Computed values

Task: estimate the rev-vdW-DF2 result for stannane (I4/mmm, No. 139).
Answer: formation energy 0.41 eV per atom

Q: What does DFT (PBE) give for Mg<sub>4</sub>Ag<sub>3</sub>Au (Im-3m, No. 229)?
A: The density of states within about 0.4 eV of the Fermi level is 0.297 states/eV per atom, the highest zone-centre vibration of the computed cell is 243.8 cm⁻¹ and the energy of mixing from MgAg and MgAu in the Pm-3m structure is -3.685 meV/atom.

Task: estimate the DFT (PBEsol) result for hexagonal close-packed yttrium (remark: doubtful).
Answer: resistivity from phonons at 300 K (in the basal plane) 71.15 μΩ cm
Experiment gives Y (P63/mmc) a resistivity of 72.5 μΩ cm (in the basal plane, 295 K, handbook value).

Q: What does r2SCAN meta-GGA give for Lu2(O2)F4 (P-1)?
A: The formation energy is -3.57 eV per atom.

Task: estimate the WC result for antifluorite sodium telluride (under biaxial strain of -0.8% in the (001) plane).
Answer: hole mass (harmonic mean over directions) 0.639 m_e, energy relative to the unstrained cell 0.491 meV/atom and mean in-plane stress, positive in tension -0.309 GPa

Q: What does DFT (PBEsol) give for Ni<sub>2</sub>AgSi (Fm-3m, No. 225)?
A: The formation energy is -0.13 eV per atom.

Task: estimate the DFT (PBE) result for LaAuSn (P6<sub>3</sub>mc, No. 186) (remark: doubtful).
Answer: density of states within about 0.2 eV of the Fermi level 0.140 states/eV per atom

Task: estimate the CHGNet 0.3.0+D3(BJ) (machine-learned potential) result for ordered LiCl<sub>0.8</sub>Br<sub>0.2</sub> (Immm, No. 71) (under biaxial strain of +1.2% in the (010) plane).
Answer: volume 17.0 Å³ per atom

Q: What does DFT-LDA give for Li4IBr3 (Pm-3m)?
A: The volume is 20.3 Å³ per atom.

Q: What does r2SCAN meta-GGA give for LiTlO<sub>2</sub> (I4<sub>1</sub>/amd, No. 141)?
A: The formation energy is -1.22 eV per atom.

Task: estimate the DFT (PBE) result for Hf<sub>2</sub>Al (I4/mcm, No. 140).
Answer: density of states within about 0.2 eV of the Fermi level 1.028 states/eV per atom

Q: What does r2SCAN meta-GGA give for RuOsTe<sub>4</sub> (P2<sub>1</sub>/c, No. 14)?
A: The bulk modulus is 129 GPa.

Q: What does r2SCAN meta-GGA give for Ti<sub>3</sub>SnH (P6<sub>3</sub>/mmc, No. 194)?
A: The largest atomic moment is 0.31 μB, the magnetisation is 0.26 T, the size of the spin polarisation at Fermi level is 56 % and the lead of parallel spins over the best other order is 5 meV per magnetic atom.

Q: What does DFT-LDA give for LuHgSn (F-43m, No. 216) (remark: without LO-TO splitting)?
A: The highest zone-center phonon is 128 cm⁻¹.

Q: What does r²SCAN+rVV10 give for zinc blende Ge<sub>0.5</sub>Si<sub>0.5</sub> (F-43m, No. 216)?
A: The density is 3.95 g/cm³, the energy above competing phases is 13 meV/atom and the cohesive energy is 4.43 eV/atom.

Task: estimate the DFT (PBEsol) result for 4H-ZnS (P63mc) (started as P63mc).
Answer: formation energy -0.81 eV per atom
Experiment gives ZnS (sphalerite, F-43m) a formation enthalpy of -205.98 kJ/mol (298.15 K).

Task: estimate the DFT (PBEsol) result for zircon-type scandium phosphate (I4<sub>1</sub>/amd, No. 141) (remark: without LO-TO splitting).
Answer: highest zone-center phonon 1055 cm⁻¹

Task: estimate the DFT (PBE) result for K<sub>2</sub>HgTe<sub>2</sub> (Ibam, No. 72).
Answer: magnetic moment 0.00 μB per atom

Task: estimate the r2SCAN meta-GGA result for Pt<sub>2</sub>CuAl (I-4m2, No. 119).
Answer: lowest optical phonon at the zone centre (negative if imaginary) 113.0 cm⁻¹

Task: estimate the r²SCAN+rVV10 result for CsBCl4 (P42/nmc).
Answer: magnetic moment 0.00 μB per atom

Task: estimate the DFT-LDA result for AcTe<sub>3</sub>S (P4/nmm, No. 129).
Answer: formation energy -1.05 eV per atom

Q: What does r2SCAN meta-GGA give for NbWAl<sub>10</sub> (R-3, No. 148) ([0001] axis strained uniaxially by -2%)?
A: The lattice constant a is 4.970 Å, the lattice constant c is 25.82 Å, the density is 4.929 g/cm³, the mean distance to the nearest neighbour is 2.686 Å, the shortest distance from Al to its first shell of neighbours is 2.681 Å and the longest distance from Al to its first shell of neighbours is 2.947 Å.

Q: What does PW91 give for CsCl-type nickel monoaluminide(110) (12.3 Å thin film)?
A: The work function is 4.81 eV.
Experiment gives it a work function of 4.81 eV (CsCl structure (B2), (110) face, photoemission low-energy cutoff).

Task: estimate the r2SCAN meta-GGA result for Ce2Ni2Sn (Immm).
Answer: density 8.12 g/cm³, energy above competing phases 53 meV/atom, cohesive energy 4.60 eV/atom and states at Fermi level 1.20 per eV per atom